DFT results

Task: estimate the DFT-HSE06 result for the strontium calcium manganese oxide SrCaMn2O6 (space group Cmmm, No. 65).
Answer: computed direct gap E_g^dir 2.04 eV

Q: What does DFT-r2SCAN give for Zr6CoBi2 intermetallic (space group P-62m, No. 189)?
A: The shear modulus of elasticity is 63 GPa and the Young modulus is 160 GPa.

Q: What does DFT-r2SCAN give for Hf2CuAl intermetallic (space group Amm2, No. 38)?
A: The L* is 73, the a* (CIELAB colour) is -1, the CIELAB b* is 7 and the CIELAB chroma C* is 7.

Task: estimate the DFT-r2SCAN result for Sr3In2Ga3 intermetallic (space group Cmcm, No. 63) (remark: metallic, and in good metals electrons carry most of the heat).
Answer: bulk-to-shear modulus ratio 1.38, P-wave velocity V_P 3.91 km s⁻¹, transverse elastic wave velocity v_t 2.38 km s⁻¹, Debye-averaged speed of sound 2.63 km s⁻¹, Debye temperature (Θ_D) 259 K and κ_min 0.53 W/mK

Task: estimate the r2SCAN shifted to the HSE06 gap with spin–orbit coupling result for TlBi(CO3)2 (space group C2/c).
Answer: static refractive index n(0) 1.94, high-frequency dielectric constant 3.75, index of refraction at 589 nm 1.99, birefringence Δn at long wavelengths 0.161, birefringence at 589 nm 0.179 and Abbe number (ν_d) 25

Q: What does DFT-r2SCAN give for the cobalt iridium germanide CoIrGe4 (space group P4/mmm, No. 123)?
A: The nearest-neighbour Co–Ge distance is 2.43 Å and the nearest-neighbour Ir–Ge distance is 2.56 Å.

Q: What does DFT-r2SCAN give for V2RhIr intermetallic (space group P4/mmm, No. 123)?
A: The volume is 13.5 Å3/atom.

Q: What does DFT-r2SCAN give for W4Mo4Cr intermetallic (space group Fmmm, No. 69)?
A: The computed band gap is 0.00 eV.

Task: estimate the DFT-HSE06 result for the indium aluminum oxide InAlO3 (space group Pnma, No. 62).
Answer: computed direct gap E_g^dir 4.13 eV and computed band gap including spin-orbit coupling 4.13 eV

Q: What does DFT-r2SCAN give for a (210) slab of zirconium molybdenum nitride ZrMoN2 (space group P4/mmm, No. 123) (remark: perhaps lowered by a distortion)?
A: The surface formation energy is 1.55 J/m².

Task: estimate the r2SCAN0, of the electrons alone, at long wavelengths result for the strontium aluminum oxide Sr12Al14O33 (space group P1, No. 1).
Answer: real part of the refractive index 1.581 and n_max − n_min 0.008

Q: What does DFT-r2SCAN give for the lanthanum hafnium oxide La2HfO5 (space group Cmcm, No. 63)?
A: The E_hull is 107 meV atom⁻¹, the cohesion energy is 7.24 eV per atom, the mass per unit volume is 6.34 g cm⁻³ and the E_form (SOC) is -3.689 eV per atom.

Q: What does HSE06 with spin–orbit coupling give for electron transport in gallium aluminum telluride GaAl2Te3 (space group C2/m, No. 12)?
A: The (S²σ/τ)_max at T = 300 K subject to abs(S) ≥ 100 μV/K is 16 ×10¹⁰ W/(m K² s).

Q: What does r2SCAN+U give for CsLi2UBr6 (space group C2/c)?
A: The fully spin-polarised energy range at the top of the valence band is 2.31 eV and the opposite-spin conduction band edge above the CBM is 0.24 eV.

Task: estimate the DFT-r2SCAN result for B3InO6 (space group C2, No. 5).
Answer: elastic tensor component C44 6.3 GPa, elastic tensor component C55 12.4 GPa, elastic tensor component C66 74.5 GPa, elastic tensor component C15 -13.4 GPa, elastic tensor component C25 -13.5 GPa and elastic tensor component C35 -25.2 GPa

Q: What does DFT-r2SCAN give for the titanium bismuth nitride Ti2BiN (space group P63/mmc, No. 194)?
A: The electronic density of states at the Fermi level N(E_F) is 0.45 per eV per atom.

Q: What does r2SCAN+rVV10 give for a-Si0.361C0.295N0.344:H (39 at.% H, 2.007 g/cc) (remark: a learned potential made the glass; this method failed its lab check; its conductivities tend to be low)?
A: The κ_AF(600 K) is 0.893 W/mK.

Task: estimate the r2SCAN+rVV10 result for the sodium niobium sulfide NaNbS2 (space group P63/mmc, No. 194).
Answer: formation energy from the elements -1.45 eV per atom

Task: estimate the a learned potential result for a-SiTiON (34.9 at.% Si, 2.6 at.% Ti, 37.5 at.% O and 25 at.% N).
Answer: ρ_mass 2.692 g cm⁻³, number density (ρ_N) 78.867 atoms/nm³ and coordination number averaged over all cations 4.052

Q: What does r2SCAN+rVV10 give for C12H8N2O4Zn (space group Fdd2, No. 43)?
A: The bulk-to-shear modulus ratio is 2.07, the P-wave velocity V_P is 3.80 km s⁻¹, the transverse elastic wave velocity v_t is 2.06 km s⁻¹, the Debye-averaged speed of sound is 2.30 km s⁻¹, the Debye temperature (Θ_D) is 316 K and the κ_min is 0.94 W/mK.

Task: estimate the r2SCAN+rVV10 with HSE06 band edges result for an Au(111) contact on CuAlS2(110), fit 2 (remark: this method failed a lab check: a barrier's change between two metals on one substrate).
Answer: n-type SBH 2.03 eV and p-type SBH 1.11 eV

Q: What does MEAM (force field) give for B19 PtV (at 10 GPa)?
A: The volume is 13.5 Å3/atom.
Experimentally, PtV (P4/mmm) at ambient pressure has a volume of 14.08 Å³/atom (diffraction).

Task: estimate the DFT-HSE06 result for the radium cadmium antimonide RaCd2Sb2 (space group P-3m1, No. 164) (at 6 GPa).
Answer: frequency of the lowest Γ-point optical mode (negative values denote imaginary frequencies) 46.66 cm⁻¹

Task: estimate the r2SCAN+U result for the iron scandium titanium oxide FeSc2TiO6 (space group P1, No. 1).
Answer: E_hull 24 meV atom⁻¹ and mass per unit volume 4.32 g cm⁻³